First-principles data

Calculations on Cr₃Ge₂Mo₂V (C2) with HSE06 yield a calculated VBM–CBM gap of 0.00 eV. Calculations on NiS₅Ta₂ (Cmcm) with r2SCAN+D4 yield a calculated VBM–CBM gap of 0.00 eV. In experiments on it, the band gap is 0.27 eV (orthorhombic layered Cmcm, single crystal, infrared spectroscopy).